Calculated properties

MgCdSeS (P1) by r2SCAN+D3(BJ) => mean clamped-ion dielectric constant 5.165, zero-frequency electronic refractive index (directional average) 2.273
monticellite (CaMgSiO4) (Pnma) by BLYP => average volume per atom 13 Å³ per atom [expt.: volume 12.20 Å³/atom (diffraction)]